Computed values

| compound | symmetry | system | method | remark | result | experimental value |
|---|---|---|---|---|---|---|
| cerium palladium germanide (Ce₂Pd₃Ge₅) | Ibam | - | r²SCAN | - | g(EF) 0.42 per eV per atom | - |
| spinel ZnGa2O4 | Fd-3m | - | r²SCAN | - | temperature coefficient of the band gap at room temperature -0.61 meV/K; band gap ZPR -446 meV; Eg(300 K) − Eg(static lattice) -533 meV; thermal shift of the energy gap on going from 0 to 300 K -87 meV; mean ε∞ 3.80 | electronic permittivity = 3.78 (single crystal, infrared ellipsometry) |
| RuO(SO₄) | C2/c | - | r²SCAN | - | 4d orbital population per Ru atom (occupied states) 6.0; ruthenium 4d band centre (filled states only, valence band top at zero) -3.31 eV; 3p orbital population per S atom (occupied states) 1.2; sulfur 3p band centre (filled states only, valence band top at zero) -8.17 eV; 2p orbital population per O atom (occupied states) 4.8; oxygen 2p band centre (filled states only, valence band top at zero) -4.84 eV | - |
| lanthanum platinum gallium oxide (La₃PtGa₅O₁₄) | P321 | conduction-band electrons | HSE06 + spin-orbit coupling | The electrons are so heavy that they may hop rather than move in bands, which the calculation assumes | 900 K Seebeck coefficient when doped to 1e+18 carriers per cubic centimeter -800 uV/K; 900 K Seebeck coefficient when doped to 1e+19 carriers per cubic centimeter -601 uV/K; 900 K Seebeck coefficient when doped to 1e+20 carriers per cubic centimeter -403 uV/K; 900 K Seebeck coefficient when doped to 1e+21 carriers per cubic centimeter -203 uV/K | - |
| CaFeO₂Cl | C2/m | (001) slab, Cl termination above Ca | r2SCAN+U | - | surface energy σ 0.4 J m⁻² | - |
| Cs2KTe3 | Cmcm | - | r2SCAN+rVV10 | - | NN Te–Te separation 3.03 angstrom; NN K–Te separation 3.49 angstrom; NN Cs–Te separation 3.71 angstrom | - |
| manganese(II) metasilicate garnet | - | - | r2SCAN+U | - | distance to the convex hull 63 meV atom⁻¹; mass per unit volume 4.31 g/cm³ | density = 4.32 g/cm³ (tetragonal garnet) |
| barium strontium arsenide (BaSr₂As₂) | P-3m1 | - | RPA@r2SCAN | doubtful: it includes the strain energy of another functional's geometry | Sr₃As₂–Ba₃As₂ mixing energy (P-3m1 endmembers as reference) -36.44 meV atom⁻¹ | - |
| ordered FeSn₀.₈Si₀.₂ | P4/mmm | - | PBEsol+DMFT | - | long-time d-shell moment in the paramagnet (maximum over sites) 0.476 μ_B; largest instantaneous d-shell magnetic moment 1.738 μ_B; quasiparticle mass renormalisation 1.797 | - |
| strontium bismuth gallium sulfide (Sr₂BiGaS₅) | Cmc2₁ | - | r2SCAN+rVV10 | - | gravimetric heat capacity at constant volume (298 K) 0.340 kJ/(kg K) | - |
| scandium hafnium nitride (ScHf₃N₄) | Cmmm | spin-orbit: if heavy | the bands' velocities (r2SCAN, with PBEsol's spin-orbit correction) | - | r²SCAN intraband plasma frequency with spin-orbit coupling correction, if any 7.41 eV | - |
| Ba2WO5 | Pnma | (100) surface, ending in BaO2 (out of BaWO2) over O, W (out of BaWO2) and BaO, from the bulk band edges | HSE | - | surface electron affinity (EA) 1.6 eV | - |
| Cs₂TeCl₄Br₂ | I4/mmm | - | WC | - | cell volume per atom 33 Å³/atom | - |
| chromium cadmium indium fluoride (CrCdInF₆) | P312 | - | PET-OMat-S (machine-learned potential) | - | elastic constant C44 8.94 GPa; VRH Poisson's ratio 0.345; polycrystalline longitudinal sound velocity 3.293 km/s; polycrystalline transverse sound velocity 1.602 km/s; elastic Debye temperature θD 204.0 K | - |
| orthorhombic perovskite terbium scandate | - | T/K = 300 | r²SCAN | - | κL ∥ a (within one 100 nm grain) 2.5 W/m-K; lattice thermal conductivity along the b axis within a single 100 nm grain 2.5 W/m-K; c-axis lattice thermal conductivity of a single 100 nm grain 2.5 W/m-K | - |
| CdGaON | Pca2₁ | Vac_O | DD-RSH-CAM | further charges may be stable | ε(0/2+) − Ev 1.35 eV; Ec − ε(0/2+) 0.73 eV | - |